According to r²SCAN+U, FeNiKF6 (space group #131) has a max. atomic moment of 4.05 μB, a magnetization of 0.00 T and an E(lowest non-FM order) − E(FM) of -106 meV per magnetic atom.
According to DFT (PBE), hcp yttrium has an atomic volume of 33 Å³/atom. As measured, it has a volume of 33.18 Å³/atom (diffraction).
At the PET-OMAD-S (machine-learned potential) level, TaTiC2 (space group #141) shows a formation energy of -0.9 eV per atom.
According to DFT (r2SCAN), Pd6Si2P (space group #189) has a formation energy of -0.6 eV per atom.
At the DFT (r2SCAN) level, Fe4SrTlO7 (space group #160) shows a max. atomic moment of 3.56 μB, a magnetization of 0.00 T and an E(lowest non-FM order) − E(FM) of -152 meV per magnetic atom.
According to DFT (r2SCAN), α-osmium tetraphosphide has a decomposition energy (negative if stable) of 17 meV per atom.
According to vdW-DF3-opt2, BiNaCl6 (space group #148) has a density of 3.45 g/cm^3 and a decomposition energy (negative if stable) of 144 meV per atom.
At the PBEsol Born-Oppenheimer dynamics level, GaAs (Tl knock-on, strain +2%) shows an E_d of 7.50 eV.
According to DFT (r2SCAN), CuPtLa (space group #194) has a calculated band gap of 0.0 eV.
At the DFT (PBE) level, TlGaAlP3 (space group Imm2) shows a hole effective mass m_h* harmonically averaged over directions of 0.153 m_0.
At the optB88-vdW level, Ruddlesden-Popper Ba2SnO4 (space group I4/mmm) (+1.6% uniaxial strain along [001]) shows an atomic volume of 17 Å³/atom. Measurements on unstrained Ba2SnO4 (I4/mmm) find a volume of 16.17 Å³/atom (diffraction).
According to DFT (PBE), CuZrLiP2 (space group #156) has a formation energy of -0.8 eV per atom.
According to DFT (PBEsol), C54-titanium disilicide (-1.5% uniaxial strain along [010]) has an electron-phonon coupling constant λ of 0.263 and an electron mean free path at 300 K of 12.87 nm.
According to DFT (PBE), delafossite copper indium oxide (at 3 GPa) has a softest optical mode frequency at q = 0 (negative if unstable) of 122.9 cm⁻¹.
At the r²SCAN+U fit to orders, Monte Carlo level, sodium manganese phosphate (space group #148) (transition: Néel) shows an antiferromagnetic ordering temperature T_N by total-energy mapping of 123 K.
According to VASP (PBEsol), diamond (C), doped with 10^19 cm⁻³ Be, grown at 1100 °C with 10^−1 bar of hydrogen, annealed at 600 °C (remark: hydrogen from H2 or its compound with the anion, whichever gives it the lower chemical potential) has a supersaturation Δμ of 3.49 eV.
According to DFT (PBEsol), Li (space group Im-3m) has a bulk modulus B_0 of 14 GPa. As measured, Li (Im-3m) has a bulk modulus of 11.6 GPa (300 K).
At the DFT (r2SCAN) level, Al3RhTh3Si2 (space group #189) shows an atomic volume of 21 Å³/atom.
At the DFT (PBEsol) level, B1 zirconium nitride (-3% biaxial strain in the (001) plane) shows a resistivity–mean free path product in the basal plane of 6.203 10⁻¹⁶ Ω m², a ρλ product along [001] of 6.698 10⁻¹⁶ Ω m², an energy relative to the unstrained structure of 48.27 meV per atom and an average in-plane stress (σ_xx + σ_yy)/2 (tensile > 0) of -23.83 GPa.
According to r²SCAN+rVV10, In2Hg2Li (space group #139) has a density of 9.65 g/cm^3, a decomposition energy (negative if stable) of 14 meV per atom, a cohesion energy of 1.84 eV per atom and a D(E_F) of 0.36 per eV per atom.
According to G0W0 with the Bethe-Salpeter equation (from r²SCAN), MgCs2SiSe4 (space group #121) has a calculated optical bandgap at the G0W0/BSE level of 4.09 eV, a lowest direct excitonic transition energy from G₀W₀ and the Bethe–Salpeter equation of 4.09 eV and a calculated electron–hole binding energy counted in the optical gap E_opt of 0.55 eV.
At the DFT (LDA) level, yttrium tantalate (space group #119) shows a static dielectric constant of 87.
At the DFT (r2SCAN) level, Ni3Co5 (space group #194) shows a max. atomic moment of 2.02 μB, a magnetization of 1.56 T, a spin polarization ratio at the Fermi energy (absolute value) of 74 % and an E(lowest non-FM order) − E(FM) of 111 meV per magnetic atom.
At the r²SCAN+rVV10 level, ThCoSi (space group P4/nmm) shows a density of 9.38 g/cm^3, a cohesion energy of 6.06 eV per atom and a D(E_F) of 0.51 per eV per atom.
According to LAK, Al5Mo3 (space group #123) has a formation energy of -0.2 eV per atom.
According to DFT (PBEsol), rubidium (space group #229) (at 8 GPa) has a N(E) within ~0.2 eV of E_F of 0.975 states/eV per atom, an average band velocity magnitude at E_F of 5.275 10⁵ m/s, an elastic stiffness coefficient c11 of 22.51 GPa, an elastic stiffness coefficient c12 of 22.92 GPa and an elastic stiffness coefficient c44 of 7.80 GPa. Measurements on Rb (Im-3m) at ambient pressure find a C11 of 2.89 GPa (single crystal, 298 K) and a C12 of 2.44 GPa (single crystal, 298 K). Measurements on Rb (bcc, Im-3m) at ambient pressure find a C44 of 1.7 GPa (298 K).
At the DFT (r2SCAN) level, EuB2O3F2 (space group #62) shows a net magnetic moment μ of 0.9 μB per atom.
According to G₀W₀@r²SCAN, SnPbI4 (space group #12) has a calculated G0W0 band gap of 3.11 eV.
At the CHGNet 0.3.0 (machine-learned potential) level, Nb3Ir (space group Pm-3n) shows a softest optical mode frequency at q = 0 (negative if unstable) of 62.75 cm⁻¹.
According to DFT (PBEsol), WHfN (space group #156) has a softest optical mode frequency at q = 0 (negative if unstable) of 115.1 cm⁻¹.
According to DFT (r2SCAN), Mn2CsAsS (space group #107) has a density of 4.54 g/cm^3, a decomposition energy (negative if stable) of -32 meV per atom and a cohesion energy of 3.56 eV per atom.
At the DFT (r2SCAN) level, BeCoSi (space group #129) (no spin) shows an atomic volume of 11 Å³/atom.